{"formula": "tetragonal Al₂TiLi", "sg": "I4/mmm", "xc": "r2SCAN", "atomic volume [Å³ per atom]": 16.0}
{"formula": "monoclinic Cs₂FeSO₄F₂", "sg": "P2₁/m", "xc": "r²SCAN+U", "atomic volume [Å³ per atom]": 18.5}
{"formula": "La2C3", "sg": "I-43d", "xc": "r2SCAN", "atomic volume [Å³ per atom]": 17.2, "experimental value": "volume 17.14 Å³/atom (diffraction)"}
{"formula": "tetragonal ZnBeS₂", "sg": "P-4m2", "xc": "PET-OMat-S (machine-learned potential)", "atomic volume [Å³ per atom]": 17.2}
{"formula": "FrBaF3", "sg": "Pnma", "xc": "HSE06", "atomic volume [Å³ per atom]": 25.6}
{"formula": "hexagonal PdLuGe", "sg": "P6₃mc", "xc": "PBEsol", "atomic volume [Å³ per atom]": 18.3}
{"formula": "cubic barium difluoride", "sg": "Fm-3m", "xc": "vdW-DF", "atomic volume [Å³ per atom]": 20.4, "experimental value": "volume 19.86 Å³/atom (diffraction)"}
{"formula": "orthorhombic ZnIn₂Se₄ (zinc indium selenide)", "sg": "Pmm2", "xc": "r2SCAN", "atomic volume [Å³ per atom]": 28.0, "experimental value": "ZnIn2Se4 (I-4): volume 26.60 Å³/atom (diffraction)"}
{"formula": "trigonal Ge₂O", "sg": "P-3m1", "xc": "PBEsol", "atomic volume [Å³ per atom]": 14.1}
{"formula": "tetragonal Lu₂W₃O₁₂ (lutetium tungstate)", "sg": "P-4m2", "xc": "PBE", "atomic volume [Å³ per atom]": 24.1}
{"formula": "cubic ZnPt₂Ge₃", "sg": "Pn-3m", "xc": "PBEsol", "atomic volume [Å³ per atom]": 17.5}
{"formula": "rhombohedral Zn₉Mo", "sg": "R-3m", "xc": "PBEsol", "atomic volume [Å³ per atom]": 14.1}
{"formula": "thortveitite-type magnesium diarsenate", "xc": "r²SCAN+rVV10", "atomic volume [Å³ per atom]": 11.7, "experimental value": "volume 11.77 Å³/atom (diffraction)"}
{"formula": "orthorhombic BaN₂ (barium diazenide)", "sg": "Pnma", "xc": "r²SCAN+D3", "atomic volume [Å³ per atom]": 18.3, "experimental value": "BaN2 (C2/c): volume 18.39 Å³/atom (295 K, diffraction)"}
{"formula": "rhombohedral TaSn₂S₂", "sg": "R3m", "xc": "PBE", "atomic volume [Å³ per atom]": 22.8}
{"formula": "MgAgAs-type SnAuSc", "case": "P = 1.5 GPa", "xc": "optB88-vdW", "atomic volume [Å³ per atom]": 22.7, "experimental value": "SnAuSc (F-43m) at ambient pressure: volume 22.04 Å³/atom (diffraction)"}
{"formula": "trigonal Cd₂AgYTe₄", "sg": "P3m1", "xc": "r²SCAN+rVV10", "atomic volume [Å³ per atom]": 33.0}
{"formula": "monoclinic NiCoO₂", "sg": "P2/m", "xc": "rigid-ion Morse (force field)", "remark": "doubtful", "atomic volume [Å³ per atom]": 9.4}
{"formula": "cubic cadmium(II) sulfide", "sg": "F-43m", "case": "P = 6 GPa", "xc": "PBEsol", "atomic volume [Å³ per atom]": 22.9, "experimental value": "CdS (F-43m) at ambient pressure: volume 24.81 Å³/atom (diffraction)"}
{"formula": "orthorhombic SnCuF₇", "sg": "Imma", "xc": "r2SCAN", "atomic volume [Å³ per atom]": 14.5}
{"formula": "Ba5In5Bi", "sg": "P-6m2", "xc": "PBE", "atomic volume [Å³ per atom]": 37.2}
{"formula": "trigonal Zn₂Cu₃Li", "sg": "P-3m1", "xc": "r2SCAN", "atomic volume [Å³ per atom]": 12.2}
{"formula": "ZrVB2", "sg": "P4/mmm", "xc": "SevenNet-l3i5 (machine-learned potential)", "atomic volume [Å³ per atom]": 12.7}
{"formula": "cubic ZnLa", "sg": "Pm-3m", "xc": "PBE", "atomic volume [Å³ per atom]": 26.7, "experimental value": "volume 26.37 Å³/atom (diffraction)"}
{"formula": "β-zirconium", "sg": "Im-3m", "xc": "PBEsol", "atomic volume [Å³ per atom]": 21.8, "experimental value": "volume 23.72 Å³/atom (diffraction)"}
{"formula": "AlWCO", "sg": "P3m1", "xc": "PBE", "atomic volume [Å³ per atom]": 11.9}
{"formula": "orthorhombic Mn₂Li₁₁Br₂Cl₁₃", "sg": "Immm", "xc": "r²SCAN+U+rVV10", "atomic volume [Å³ per atom]": 18.8}
{"formula": "hexagonal AlLi₂KF₆", "sg": "P6₃22", "xc": "r2SCAN", "atomic volume [Å³ per atom]": 13.0}
{"formula": "orthorhombic CsSiN₂H", "sg": "Cmcm", "xc": "r²SCAN+rVV10", "atomic volume [Å³ per atom]": 16.3}
{"formula": "monoclinic Pt₂YB₂", "sg": "C2/c", "case": "without spin polarization", "xc": "PBE", "atomic volume [Å³ per atom]": 14.6}
{"formula": "tetragonal lithium metaborate", "xc": "PBE0", "atomic volume [Å³ per atom]": 7.1, "experimental value": "LiBO2 (P21/c): volume 9.26 Å³/atom (diffraction)"}
{"formula": "Tm(OH)3", "sg": "P63/m", "xc": "optB86b-vdW", "atomic volume [Å³ per atom]": 8.2}